Q: What does r2SCAN give for a configurationally random alloy of Hf₂Ge₀.₂₅Ni₀.₇₅ in I4/mcm?
A: The volume is 18.2 Å³ per atom.

Task: estimate the r2SCAN+rVV10 result for Rb₂HfAs₂S₆ in P3̄.
Answer: volume 26.6 Å³ per atom

Q: What does revTPSS give for Heusler Pd₂HfIn?
A: The volume is 17.2 Å³ per atom.

Task: estimate the r2SCAN+rVV10 result for Sr2SiS4 in P21/m.
Answer: volume 24.1 Å³ per atom

Q: What does r2SCAN give for Y₂NS in R3̄m?
A: The volume is 17.7 Å³ per atom.

Task: estimate the N12 result for V₅Ni in Cmmm (P = 6 GPa).
Answer: volume 12.1 Å³ per atom

Task: estimate the r2SCAN result for CrS in P2₁/c.
Answer: volume 16.8 Å³ per atom
In the lab, CrS (P63/mmc) shows a volume of 14.81 Å³/atom (diffraction).

Task: estimate the r2SCAN result for PdV₄S₈ in I4̄m2.
Answer: volume 17.7 Å³ per atom

Q: What does r2SCAN give for ZrZnGa₄Al₁₀ in P4/mmm?
A: The volume is 16.2 Å³ per atom.

Q: What does MACE-MPA-0 (machine-learned potential) give for Ba₂Cu₃ in R3̄m?
A: The volume is 29.6 Å³ per atom.

Q: What does r2SCAN give for Sc₂TiTaN₄ in P2/m?
A: The volume is 10.6 Å³ per atom.

Task: estimate the r2SCAN result for AgAl₆ in R3̄.
Answer: volume 16.2 Å³ per atom

Task: estimate the r2SCAN+D3(BJ) result for alpha-HgS (P = 2 GPa).
Answer: volume 22.6 Å³ per atom
Experimentally, HgS (P3221) at ambient pressure has a volume of 23.55 Å³/atom (diffraction).

Q: What does r2SCAN+rVV10 give for Ac4CoBr5 in Immm?
A: The volume is 34.5 Å³ per atom.

Task: estimate the TM result for CsTaF6 in Fm-3m.
Answer: volume 29.1 Å³ per atom

Q: What does SevenNet-0 (machine-learned potential) give for InGa₃Al₄N₂Sb₆ in Cm?
A: The volume is 27.3 Å³ per atom.

Q: What does r2SCAN give for HfOsGe in P6̄2m?
A: The volume is 16.3 Å³ per atom.

Task: estimate the HSE06 result for CeNiMg in P6̄2m.
Answer: volume 19.8 Å³ per atom

Task: estimate the SevenNet-l3i5 (machine-learned potential) result for Ca₂ZnAuN in P4/mmm.
Answer: volume 19.3 Å³ per atom

Q: What does PBEsol give for Ti₂Pt₂NiCuAl₂ in P4̄m2?
A: The volume is 13.9 Å³ per atom.

Q: What does r2SCAN give for CrFePd14 in P4/mmm?
A: The volume is 14.8 Å³ per atom.

Task: estimate the r2SCAN+rVV10 result for KTl₂BiBr₆ in R3.
Answer: volume 37.2 Å³ per atom

Q: What does r2SCANh give for Ba3Ti3O6(BO3)2 in P31m?
A: The volume is 12.8 Å³ per atom.
When Ba3Ti3O6(BO3)2 (P-62m) is measured, the volume is 13.03 Å³/atom (diffraction).

Task: estimate the PET-OMat-S (machine-learned potential) result for ScCo2In in Cmmm.
Answer: volume 15.0 Å³ per atom